{"compound": "tetragonal Rb2TlScCl6", "space_group": "P4/mmm, no. 123", "method": "DFT (r2SCAN)", "lattice constant a [Å]": 5.491, "c [Å]": 11.03, "calculated density [g/cm³]": 3.160, "average nearest-neighbor distance [Å]": 2.797}
{"compound": "shandite-type Pd3Pb2Se2", "system": "substitutional Sn impurity at the Pb site (Sn_Pb) (6-fold site), site fraction 1/8", "method": "DFT (r2SCAN)", "lattice constant a [Å]": 6.022, "c [Å]": 14.49, "mean distance between the dopant and its 6 nearest neighbours [Å]": 2.842, "volumetric strain based on volume per atom [%]": -0.461}
{"compound": "orthorhombic ZrMoSi", "space_group": "Pnma, no. 62", "system": "-1% biaxial strain parallel to (100)", "method": "DFT (r2SCAN)", "lattice constant a [Å]": 7.045, "unit-cell parameter b [Å]": 3.490, "c [Å]": 8.137, "calculated density [g/cm³]": 7.146, "average nearest-neighbor distance [Å]": 2.588, "shortest Zr nearest-neighbour distance [Å]": 2.749}
{"compound": "tetragonal Mg2ZnO3", "space_group": "P4/mmm, no. 123", "system": "substitutional Cd impurity at the Zn site (Cd_Zn), site fraction 1/8", "method": "DFT (r2SCAN)", "lattice constant a [Å]": 3.006, "c [Å]": 12.75, "mean distance between the dopant and its 6 nearest neighbours [Å]": 2.232, "volumetric strain based on volume per atom [%]": 1.886}
{"compound": "Ag2TeI4", "space_group": "I4/m", "method": "hybrid DFT (HSE06)", "lattice constant a [Å]": 8.413, "c [Å]": 7.868, "calculated density [g/cm³]": 5.075, "average nearest-neighbor distance [Å]": 2.894, "shortest Ag nearest-neighbour distance [Å]": 2.880, "distance from Ag to its farthest first-shell neighbor [Å]": 2.880}
{"compound": "monoclinic potassium orthotungstate", "space_group": "C2/m, no. 12", "method": "HSE06+D3", "lattice constant a [Å]": 12.254, "unit-cell parameter b [Å]": 6.021, "c [Å]": 7.451, "angle β between lattice vectors a and c [°]": 115.55, "experiment": "a = 12.39, b = 6.105, c = 7.56 Å (crystal structure determination, on the paper's own axes)"}
{"compound": "Pb3ZnSSe3", "space_group": "Amm2", "system": "at 1.5 GPa", "method": "hybrid DFT (HSE06)", "lattice constant a [Å]": 4.203, "unit-cell parameter b [Å]": 11.44, "c [Å]": 8.946, "calculated density [g/cm³]": 7.381, "average nearest-neighbor distance [Å]": 2.651, "shortest Pb nearest-neighbour distance [Å]": 2.743}
{"compound": "monoclinic SnMoS4", "space_group": "Cm, no. 8", "system": "+3% biaxial strain parallel to (100)", "method": "rVV10", "lattice constant a [Å]": 11.57, "unit-cell parameter b [Å]": 3.545, "c [Å]": 6.615, "calculated density [g/cm³]": 4.260, "average nearest-neighbor distance [Å]": 2.472, "shortest Mo nearest-neighbour distance [Å]": 2.350}
{"compound": "Li4Sc3InTe8", "space_group": "C2/m", "method": "hybrid DFT (HSE06)", "lattice constant a [Å]": 13.65, "unit-cell parameter b [Å]": 8.374, "c [Å]": 9.902, "calculated density [g/cm³]": 5.226, "average nearest-neighbor distance [Å]": 2.910, "angle β between the conventional lattice vectors a and c [°]": 133.2}
{"compound": "rhombohedral Al7P2As3Sb2", "space_group": "R3m, no. 160", "method": "DFT (r2SCAN)", "lattice constant a [Å]": 4.072, "c [Å]": 70.01}
{"compound": "In4Sb3PS4", "space_group": "Cm", "method": "DFT (PBEsol)", "lattice constant a [Å]": 8.944, "unit-cell parameter b [Å]": 8.077, "c [Å]": 9.101, "calculated density [g/cm³]": 5.415, "average nearest-neighbor distance [Å]": 2.547, "angle β between the conventional lattice vectors a and c [°]": 113.4}
{"compound": "tetragonal zirconium monosulfide", "space_group": "P4/nmm, no. 129", "system": "substitutional Bi impurity at the Zr site (Bi_Zr), site fraction 1/16", "method": "DFT (r2SCAN)", "lattice constant a [Å]": 3.618, "c [Å]": 5.688, "mean distance between the dopant and its 6 nearest neighbours [Å]": 2.918, "volumetric strain based on volume per atom [%]": 3.476}
{"compound": "orthorhombic LaNi", "space_group": "Cmcm, no. 63", "method": "r²SCAN0", "lattice constant a [Å]": 3.763, "unit-cell parameter b [Å]": 11.124, "c [Å]": 4.363, "experiment": "a = 3.907, b = 10.81, c = 4.396 Å (on the paper's own axes)"}
{"compound": "rhombohedral CsCu2BiCl6", "space_group": "R-3, no. 148", "system": "under uniaxial strain of -2% in the [0001] direction", "method": "DFT (r2SCAN)", "lattice constant a [Å]": 6.931, "c [Å]": 23.90, "calculated density [g/cm³]": 3.414, "average nearest-neighbor distance [Å]": 2.397, "shortest Cu nearest-neighbour distance [Å]": 2.220, "distance from Cu to its farthest first-shell neighbor [Å]": 2.220}
{"compound": "orthorhombic La2Pt4ZnAg3", "space_group": "C222, no. 21", "system": "-1% biaxial strain parallel to (100)", "method": "DFT (r2SCAN)", "lattice constant a [Å]": 5.718, "unit-cell parameter b [Å]": 12.71, "c [Å]": 5.584, "calculated density [g/cm³]": 11.84, "average nearest-neighbor distance [Å]": 2.746, "shortest Zn nearest-neighbour distance [Å]": 2.625}
{"compound": "cubic Ti7GaN2", "space_group": "Fm-3m, no. 225", "system": "substitutional H impurity at the N site (H_N), site fraction 1/8", "method": "DFT (r2SCAN)", "lattice constant a [Å]": 8.247, "mean distance between the dopant and its 6 nearest neighbours [Å]": 2.038, "volumetric strain based on volume per atom [%]": -0.315}
{"compound": "NpBr4", "space_group": "I41/amd", "method": "DFT (PBEsol)", "lattice constant a [Å]": 8.672, "c [Å]": 7.914, "calculated density [g/cm³]": 6.213, "average nearest-neighbor distance [Å]": 2.771, "shortest Np nearest-neighbour distance [Å]": 2.771, "distance from Np to its farthest first-shell neighbor [Å]": 3.008}
{"compound": "cubic Mg6TiO8", "space_group": "Fm-3m, no. 225", "system": "substitutional Ga impurity at the Mg site (Ga_Mg), 16.7% Ga doping", "method": "DFT (r2SCAN)", "lattice constant a [Å]": 8.423, "mean distance between the dopant and its 6 nearest neighbours [Å]": 2.053, "volumetric strain based on volume per atom [%]": -0.133}
{"compound": "Mn2RuAuSb2", "space_group": "P-4m2", "method": "DFT (PBEsol)", "lattice constant a [Å]": 4.297, "c [Å]": 6.270, "calculated density [g/cm³]": 9.343, "average nearest-neighbor distance [Å]": 2.620, "shortest Sb nearest-neighbour distance [Å]": 2.593, "distance from Sb to its farthest first-shell neighbor [Å]": 3.321}
{"compound": "orthorhombic caesium nitrate", "space_group": "Pmmn, no. 59", "system": "+1% biaxial strain parallel to (100)", "method": "DFT (r2SCAN)", "lattice constant a [Å]": 5.552, "unit-cell parameter b [Å]": 6.234, "c [Å]": 5.137, "calculated density [g/cm³]": 3.641, "average nearest-neighbor distance [Å]": 1.645, "shortest N nearest-neighbour distance [Å]": 1.254, "experiment": "unstrained CsNO3 (P31): density = 3.66 g/cm³ (298 K)"}
{"compound": "orthorhombic MgLa2Pd3As4", "space_group": "C222, no. 21", "system": "substitutional Zn impurity at the Pd site (Zn_Pd) (4-fold site), site fraction 1/9", "method": "DFT (r2SCAN)", "lattice constant a [Å]": 6.286, "unit-cell parameter b [Å]": 6.263, "c [Å]": 10.44, "mean distance between the dopant and its 4 nearest neighbours [Å]": 2.592, "volumetric strain based on volume per atom [%]": 1.117}
{"compound": "cubic LaYIrZn", "space_group": "F-43m, no. 216", "system": "substitutional Gd impurity at the La site (Gd_La), site fraction 1/8", "method": "DFT (PBEsol)", "lattice constant a [Å]": 7.036, "mean distance between the dopant and its 8 nearest neighbours [Å]": 2.977, "volumetric strain based on volume per atom [%]": -0.809}
{"compound": "metacinnabar (mercury(II) sulfide)", "system": "under uniaxial strain of -3.6% in the [111] direction", "method": "DFT (r2SCAN)", "lattice constant a [Å]": 5.914, "calculated density [g/cm³]": 7.484, "average nearest-neighbor distance [Å]": 2.559, "shortest S nearest-neighbour distance [Å]": 2.559, "distance from S to its farthest first-shell neighbor [Å]": 2.574, "mean ε_trans [%]": 1.143, "experiment": "unstrained HgS (metacinnabar (α', cubic), F-43m): density = 7.7 g/cm³; unstrained HgS (zincblende, F-43m): a = 5.85 Å (300 K)"}
{"compound": "Li3CuCl4", "space_group": "R3m", "method": "hybrid DFT (HSE06)", "lattice constant a [Å]": 3.872, "c [Å]": 37.79, "calculated density [g/cm³]": 2.296, "average nearest-neighbor distance [Å]": 2.364}
{"compound": "monoclinic C22H18B2", "space_group": "P2_1/c, no. 14", "system": "8 GPa", "method": "HSE06+D3", "lattice constant a [Å]": 3.459, "unit-cell parameter b [Å]": 9.655, "c [Å]": 17.80, "calculated density [g/cm³]": 1.701, "average nearest-neighbor distance [Å]": 1.159, "shortest H nearest-neighbour distance [Å]": 1.074}
{"compound": "trigonal LiRhSe2", "space_group": "P-3m1, no. 164", "method": "hybrid DFT (HSE06)", "lattice constant a [Å]": 3.731, "c [Å]": 5.918, "calculated density [g/cm³]": 6.235, "average nearest-neighbor distance [Å]": 2.559, "shortest Se nearest-neighbour distance [Å]": 2.499, "distance from Se to its farthest first-shell neighbor [Å]": 2.739}
{"compound": "TiRuIrSn", "space_group": "I-4m2", "method": "DFT (PBEsol)", "lattice constant a [Å]": 4.198, "c [Å]": 6.970, "calculated density [g/cm³]": 12.43, "average nearest-neighbor distance [Å]": 2.728}
{"compound": "Na4ZnP2", "space_group": "R-3m", "method": "DFT (r2SCAN)", "lattice constant a [Å]": 4.957, "c [Å]": 24.40, "calculated density [g/cm³]": 2.104, "average nearest-neighbor distance [Å]": 2.600}
{"compound": "ilmenite-type magnesium titanium trioxide", "system": "substitutional Cu impurity at the Ti site (Cu_Ti), 12.5% Cu doping", "method": "DFT (r2SCAN)", "lattice constant a [Å]": 5.045, "c [Å]": 13.86, "mean distance between the dopant and its 6 nearest neighbours [Å]": 1.960, "volumetric strain based on volume per atom [%]": -0.484}
{"compound": "tetragonal cadmium germanium nitride", "space_group": "I-42d, no. 122", "method": "DFT (r2SCAN)", "lattice constant a [Å]": 4.920, "c [Å]": 8.624}
{"compound": "SiF4", "space_group": "I-43m", "system": "at 6 GPa", "method": "r²SCAN+D3(BJ)", "lattice constant a [Å]": 4.894, "calculated density [g/cm³]": 2.949, "average nearest-neighbor distance [Å]": 1.555, "experiment": "SiF4 (phase not stated) at ambient pressure: density = 2.133 g/cm³ (90 K)"}
{"compound": "monoclinic Sr2CaIn3Bi6", "space_group": "C2/m, no. 12", "method": "DFT (r2SCAN)", "lattice constant a [Å]": 12.12, "unit-cell parameter b [Å]": 7.055, "c [Å]": 8.694, "calculated density [g/cm³]": 8.103, "average nearest-neighbor distance [Å]": 3.389, "angle β between the conventional lattice vectors a and c [°]": 91.33}